Computed values

carbon in Fd-3m by revPBE -> mean electron mass 0.40 electron masses [experiment: electron mass 0.386 m_e (diamond, single crystal, conductivity, time-resolved cyclotron resonance)]
beta-SrCN2 in R-3m, +1.6% biaxial strain in the (0001) plane by GGA-PBEsol -> mean electron mass 0.59 electron masses
YScAlN3 in P3m1 by PW91 -> mean electron mass 0.29 electron masses
Cu2O in Pn-3m, at 8 GPa by LDA -> mean electron mass 0.87 electron masses [experiment: Cu2O (cuprite, Pn-3m) at ambient pressure: electron mass 0.98 m_e (cyclotron resonance)]
ScGaInAlO6 in Cm, -0.8% uniaxial strain parallel to [010] by GGA-PBE -> mean electron mass 0.35 electron masses
InBPSb in R3m, (0001) plane strained biaxially by +1.5% by r²SCAN+rVV10 -> mean electron mass 0.19 electron masses
K2PtCl6-type rubidium hexachlorotitanate by r²SCAN (remark: doubtful) -> mean electron mass 2.66 electron masses
GaAl2P2N in Cm by GGA-PBEsol -> mean electron mass 0.36 electron masses
CuHf2Se4Br in P-3m1 by r²SCAN -> mean electron mass 0.60 electron masses
W4S5Se3 in Cm, +0.5% uniaxial strain parallel to [001] by GFN1-xTB (tight binding) -> mean electron mass 0.61 electron masses
TlIn5S8 in Cm by r²SCAN -> mean electron mass 0.59 electron masses
Na2O in Fm-3m by PBE+D3(BJ) -> mean electron mass 0.33 electron masses
rhombohedral sodium azide, +2% uniaxial strain parallel to [11-20] by GGA-PBEsol (remark: doubtful: the cells may differ in a second way, such as a distortion that only some of them made, so their differences needn't come from the stated change) -> mean electron mass 1.05 electron masses
K4I3Cl in Pm-3m by PBE+D3(BJ) -> mean electron mass 0.36 electron masses
rock-salt SrO in Fm-3m, +0.5% biaxial strain in the (111) plane by PBEsol+D3(BJ) -> mean electron mass 0.50 electron masses [experiment: unstrained SrO (Fm-3m): electron mass 0.77 m_e (polaron, Hall mobility)]
c-boron phosphide, (111) plane strained biaxially by -1.5% by GGA-PBEsol -> mean electron mass 0.32 electron masses [experiment: unstrained BP (zincblende, F-43m): electron mass 0.67 m_e (300 K)]